Calculated properties

| Formula | Symmetry | Case | Functional | Remark | Formation energy from the elements [eV/atom] | experiment |
|---|---|---|---|---|---|---|
| YbMg₂Bi₂ | P3̄m1, trigonal | - | r2SCAN+rVV10 | - | -0.6 | - |
| ZnCrN₂ | Pna2₁, orthorhombic | - | r²SCAN | - | -0.4 | - |
| TaNb₅As₂P₄ | Imm2, orthorhombic | - | optB88-vdW | doubtful: it includes the strain energy of another functional's geometry | -0.9 | - |
| Ba₄Ir₃O₁₀ | Cmce, orthorhombic | - | r²SCAN | - | -2.0 | - |
| Zn₃CoTaN₄ | Pnma, orthorhombic | - | r²SCAN | - | -0.3 | - |
| ordered MoSi₀.₇₅Ge₀.₂₅ | C2/m, monoclinic | - | optB86b-vdW | doubtful: it includes the strain energy of another functional's geometry | -0.1 | - |
| Pd6GaGe | I-42m | - | r²SCAN | - | -0.5 | - |
| TiNF (titanium nitride fluoride) | P4/nmm, tetragonal | - | r²SCAN | - | -2.5 | - |
| Y₂Ni₄AlSi₃ | P4̄m2, tetragonal | - | r²SCAN | - | -0.8 | - |
| NaTlZn2Br6 | C2/c | - | r2SCAN+rVV10 | - | -1.1 | - |
| HfPdZn4 | P6/mmm | - | MACE-MPA-0 (machine-learned potential) | - | -0.3 | - |
| Ba₂SrPbSe₄ | P2/m, monoclinic | - | AM05 | doubtful: it includes the strain energy of another functional's geometry | -1.6 | - |
| Pd₂ZrIn | Fm3̄m, cubic | - | r²SCAN | - | -0.8 | - |
| Ti₃MnB₄ | Pmmm, orthorhombic | - | r²SCAN | - | -0.9 | - |
| HfSnTe₄ | P3m1, trigonal | superlattice with 2/2 periodicity | MACE-MPA-0 (machine-learned potential) | doubtful: it relaxed to a cell whose proportions differ from the given one's by over 8% | -0.5 | - |
| Zr₅MnRu₄ | P4/mmm, tetragonal | - | r²SCAN | - | -0.6 | - |
| Sr4SnSe5 | I4 | - | r2SCAN+rVV10 | - | -2.0 | - |
| CuAu12Zn3 | P4/mmm | - | r²SCAN | - | -0.1 | - |
| Ti₄TaC₄ | I4/m, tetragonal | - | r²SCAN | - | -0.9 | - |
| Ag2Sb | C2/c | - | SevenNet-l3i5 (machine-learned potential) | doubtful: it relaxed to a cell whose proportions differ from the given one's by over 8% | 0.1 | - |
| Hf₄FeBi₂ | I4/mcm, tetragonal | - | r²SCAN | - | -0.3 | - |
| SrTiPt₂Zn | I4̄m2, tetragonal | - | r²SCAN | - | -0.8 | - |
| NiSO₄·H₂O | C2/c, monoclinic | - | r2SCAN+U | - | -1.4 | - |
| CaRhGa | P4/nmm, tetragonal | - | GGA-PBEsol | - | -0.7 | - |
| CaPtAl₅ | P4/mmm, tetragonal | - | r²SCAN | - | -0.5 | - |
| BaB₂O₄ (BBO) | Imma, orthorhombic | - | r²SCAN | - | -2.9 | - |
| ordered CaMg₀.₇₅Cd₀.₂₅ | Im3̄m, cubic | - | r²SCAN | - | -0.1 | - |
| Th₅Sn₃ | P6₃/mcm, hexagonal | - | r²SCAN | - | -0.6 | formation enthalpy = -510 kJ/mol (by direct synthesis calorimetry) |
| C₂₉H₃₅NO₆ | P1, triclinic | - | r2SCAN+rVV10 | - | -0.2 | - |
| Sr3Y2Pt4 | C2/m | - | GGA-PBEsol | - | -0.7 | - |
| U₃N₅ | P1̄, triclinic | - | r²SCAN | - | -1.7 | - |
| Y₃TaN₄ | Cmmm, orthorhombic | - | r²SCAN | - | -1.7 | - |